Simulation summary

CO2 [Pbcn] by HSE06+D3 → electron effective mass m* 0.71 m_0
VIrSi [F-43m] by r2SCAN → energy separation between the two highest valence bands 0.00 eV
MnFeB (110) surface [C2/m] by r2SCAN → vacuum work function 4.81 eV
VSb3(PO4)6 [R3] by r2SCAN+U → electron density-of-states effective mass 0.70 m_0, 300 K effective density of conduction-band states N_C 1.5e+19 per cm³, splitting between the lowest CB and the next like-spin CB 0.11 eV, exchange splitting between the conduction band minima of the two spin channels 0.01 eV, m_dh* 20 m_0, N_V (300 K) 2.3e+21 per cm³
SrIr6SiSb3 [P-6m2] by r2SCAN → volume-normalised absorption cross-section of a small spherical particle in water over 400–700 nm 10 μm²/μm³, volume-normalised absorption cross-section of a small spherical particle in water over 700–1350 nm 5.1 μm²/μm³
Rb2KTcO4 [I-4] by PBEsol (remark: doubtful) → hole eff. mass (directional harmonic avg.) 5.655 m_0
fluorite-type NiSi2, under biaxial strain of -2.25% in the (110) plane by r2SCAN → N(E) within ~0.2 eV of E_F 0.269 states/eV per atom, ⟨v_F⟩ 6.416 10⁵ m/s, direction-averaged ω_p 5.413 eV, (ρλ)_avg over directions 13.61 10⁻¹⁶ Ω m², strain energy 12.54 meV per atom, average in-plane normal stress (+ tensile, − compressive) -6.568 GPa [experiment: unstrained NiSi2 (Fm-3m): plasma energy = 4.6 eV]
Ti6AlP2 [P-62m] by r2SCAN → formation energy -0.81 eV per atom